First-principles data

According to DFT-LDA, alpha-cristobalite SiO2 (P43212) (+4.5% shear strain between [001] and [100]) has a static k value of 4.2. As measured, unstrained SiO2 (cristobalite, P41212) has a static permittivity of 3.81 (ceramic, microwave frequency).
According to DFT (PBEsol), Sc2InN3 (P-3m1) has a static k value of 44.8.
According to DFT (PBEsol), ordered MgS0.25Se0.25Te0.5 (P-42m) (+1% isotropic strain within the (001) plane) has a static k value of 7.8.
At the DFT-LDA level, ScAl2N3 (I-4m2) shows a static k value of 10.1.
According to r2SCAN meta-GGA, AgRhS2 (C2/m) has a static k value of 17.1.
According to r2SCAN meta-GGA, Dy3CuGeSe7 (P6_3) has a static k value of 16.4.
According to r2SCAN meta-GGA, niobium oxynitride (C2/m) has a static k value of 55.0.
According to DFT (PBE), ScGaN2 (R-3m) (+1% biaxial strain in the (0001) plane, other dimensions held) has a static k value of 60.8.
At the DFT (PBEsol) level, InAlS3 (R3c) shows a static k value of 18.1.
At the DFT (PBEsol) level, Pb2ZrTiO6 (R3m) shows a static k value of 140.4. Experimentally, PbZr0.5Ti0.5O3 (alloy) has a static permittivity of 1800.
According to r2SCAN+rVV10, LiBaP (P63/mmc) has a static k value of 23.4.
At the r2SCAN+rVV10 level, Pb3ScF9 (R-3) shows a static k value of 23.6.
At the DFT (PBE) level, GaAl2PAs2 (I-4m2) (+3% equibiaxial strain in (001), other strain components zero) (remark: doubtful) shows a static k value of 13.6.
At the r2SCAN meta-GGA level, Li2SO4·H2O (P2_1) shows a static k value of 5.2. Experimentally, it has a static permittivity of 5.6 (298 K, epsilon11 component).
According to DFT (PBEsol), Mg2TiSiO6 (R3) has a static k value of 13.8.
At the r2SCAN meta-GGA level, KNbWO6 (Cc) shows a static k value of 92.2.
At the HSE06 hybrid DFT level, lead magnesium tungstate (R3) shows a static k value of 97.3. In the lab, Pb2MgWO6 (Pnma) shows a static permittivity of 140 (ceramic, 298 K, approximate value).
At the r2SCAN+rVV10 level, LiBr·H2O (Pmma) shows a static k value of 9.4.
At the DFT (PBEsol) level, ScInO3 (R3c) shows a static k value of 16.8.
According to r2SCAN meta-GGA, zinc-blende lithium fluoride (F-43m) has a static k value of 4.1. Experiment gives LiF (Fm-3m) a static permittivity of 9.01 (tabulated).
At the r2SCAN+rVV10 level, K2Ni3Te4 (Fmmm) shows a static k value of 13.1.
According to r2SCAN+D4, niobium dioxide chloride (P2_1/m) has a static k value of 11.2.
At the r2SCAN meta-GGA level, Mg3WO6 (R3) shows a static k value of 15.0.
At the r2SCAN+D4 level, PtHf2N2I4 (C2/m) shows a static k value of 11.5.